Computed values

compound; space group; case; theory; remark; result; experiment
LiMgN; F-43m; -; PET-OMat-S (machine-learned potential); -; energy of formation -0.69 eV/atom; -
tetragonal TbCo2P2; I4/mmm; -; r²SCAN; -; energy of formation -1.04 eV/atom; -
SrCaI4; Imma; -; r2SCAN+rVV10; -; "density 3.98 g/cm³; energy above competing phases 17 meV/atom; cohesive energy 3.54 eV/atom"; -
L10 CuPd; -; -; PBE; doubtful: the cell and its end members may not have kept one structure; energy of mixing from Pd and Cu in the Fm-3m structure -119.3 meV/atom; -
tetragonal Ti2RuMo; P4/mmm; -; PBEsol; -; "resistivity times mean free path, ρλ (mean over directions) 6.768 10⁻¹⁶ Ω m²; resistivity times mean free path, ρλ (in the basal plane) 6.221 10⁻¹⁶ Ω m²; resistivity times mean free path, ρλ (along c) 8.213 10⁻¹⁶ Ω m²; Poisson's ratio (Hill average) 0.326; longitudinal speed of sound in a polycrystal 6.204 km/s; transverse speed of sound in a polycrystal 3.153 km/s"; -
fluorite calcium fluoride; -; -; PBEsol; -; mean electron mass 0.55 m_e; -
triclinic K2Be5C3N8; P1; -; r2SCAN+rVV10; -; net moment 0.00 μB/atom; -
LiScO2; I41/amd; -; HSE06; -; theoretical band gap 5.82 eV; -
cubic InB3P4; P-43m; -; PBEsol; -; bulk modulus 125 GPa; -
AlB2-type magnesium diboride; -; uniaxial [11-20] strain of -1.5%; r²SCAN; -; volume 9.4 Å³/atom; unstrained MgB2 (P6/mmm): volume = 9.68 Å³/atom (diffraction)
ScNiP; Pnma; -; PBE; -; energy of formation -1.22 eV/atom; -
TaNi2; I4/mmm; -; EAM (force field); "doubtful: it relaxed to a cell whose proportions differ from the given one's by over 8%; without LO-TO splitting"; top optical phonon 245 cm-1; -